DFT results

r2SCAN meta-GGA gives As3 La1 Mg3 in #194 a r2SCAN gap without the coupling of 1.09 eV.
r2SCAN meta-GGA gives NaClO4·H2O in #15 a r2SCAN gap without the coupling of 6.32 eV.
r2SCAN meta-GGA gives krauskopfite (BaSi2O4(OH)2·2H2O) a r2SCAN gap without the coupling of 5.87 eV.
r2SCAN meta-GGA predicts that Ir1 S1 Sn3 in #15 has a r2SCAN gap without the coupling of 0.21 eV.
r2SCAN meta-GGA gives Ce1 Cs2 O12 W3 in #166 a r2SCAN gap without the coupling of 2.13 eV.
r2SCAN meta-GGA gives lanthanum oxybromide (LaOBr) in #129 a r2SCAN gap without the coupling of 4.29 eV. Measurements on it find an optical gap of 5.35 eV (powder, diffuse reflectance edge).
r2SCAN meta-GGA gives Li5SbO5 in C2/m a r2SCAN gap without the coupling of 3.91 eV.
r2SCAN meta-GGA gives C5H8N4O2 in Pca21 a r2SCAN gap without the coupling of 5.22 eV.
r2SCAN meta-GGA gives Cr1 O8 S1 Ti1 in #1 a r2SCAN gap without the coupling of 2.00 eV.
r2SCAN meta-GGA predicts that Mg1 Na1 O7 P2 Rb1 in #36 has a r2SCAN gap without the coupling of 4.87 eV.
r2SCAN meta-GGA predicts that Zr2Pd2AlBi in I-42d has a r2SCAN gap without the coupling of 0.61 eV.
r2SCAN meta-GGA predicts that Cd2 Fr2 O3 in #12 has a r2SCAN gap without the coupling of 1.20 eV.
r2SCAN meta-GGA predicts that Cl8 Ga2 In1 Pa1 in #10 has a r2SCAN gap without the coupling of 1.19 eV.
r2SCAN meta-GGA gives Mo2SeS3 in P-6m2 a r2SCAN gap without the coupling of 0.87 eV. In the lab, Mo2SeS3 (alloy, P63/mmc) shows an optical gap of 1.79 eV (1 layer, photoluminescence).
r2SCAN meta-GGA predicts that Cd1 Cl6 Cs2 Ge1 in #225 has a r2SCAN gap without the coupling of 2.12 eV.
r2SCAN meta-GGA predicts that hexagonal diamond silicon has a r2SCAN gap without the coupling of 0.61 eV. Measurements on it find a band gap of 1.2 eV (4-layer polytype, optical transmission).
r2SCAN meta-GGA predicts that RbRh3S5 in C2/m has a r2SCAN gap without the coupling of 0.36 eV.
r2SCAN meta-GGA gives Cs2KTaTe4 in I-42m a r2SCAN gap without the coupling of 1.66 eV.
r2SCAN meta-GGA gives C8H7BrO in Cc a r2SCAN gap without the coupling of 3.38 eV.
r2SCAN meta-GGA gives Ba3 S7 Ti2 in #139 a r2SCAN gap without the coupling of 0.11 eV.
r2SCAN meta-GGA predicts that GaOF in P41212 has a r2SCAN gap without the coupling of 3.79 eV.
r2SCAN meta-GGA gives Rb2Mg(SeO4)2·6H2O in P21/c a r2SCAN gap without the coupling of 4.94 eV.
r2SCAN meta-GGA gives CsRbPtS2 in Imm2 a r2SCAN gap without the coupling of 1.51 eV.
r2SCAN meta-GGA gives C16H26N2O7 in #1 a r2SCAN gap without the coupling of 4.23 eV.
r2SCAN meta-GGA gives NaGaUO5 in C2/c a r2SCAN gap without the coupling of 2.24 eV.
r2SCAN meta-GGA gives Ag1 S2 Se1 Tl1 Zr1 in #11 a r2SCAN gap without the coupling of 0.83 eV.
r2SCAN meta-GGA predicts that TlVO3 in Pbcm has a r2SCAN gap without the coupling of 3.11 eV.
r2SCAN meta-GGA gives C6H8Li2O4 in #2 a r2SCAN gap without the coupling of 5.49 eV.
r2SCAN meta-GGA predicts that NaZnHSe in R-3m has a r2SCAN gap without the coupling of 2.75 eV.
r2SCAN meta-GGA predicts that P3 Rb2 in #69 has a r2SCAN gap without the coupling of 0.97 eV.
r2SCAN meta-GGA gives Ra2AgScO4 in P4/mmm a r2SCAN gap without the coupling of 2.47 eV.
r2SCAN meta-GGA gives bismuth niobate (BiNbO4) in #15 a r2SCAN gap without the coupling of 2.77 eV. As measured, BiNbO4 (phase not stated) has a band gap of 3.5 eV.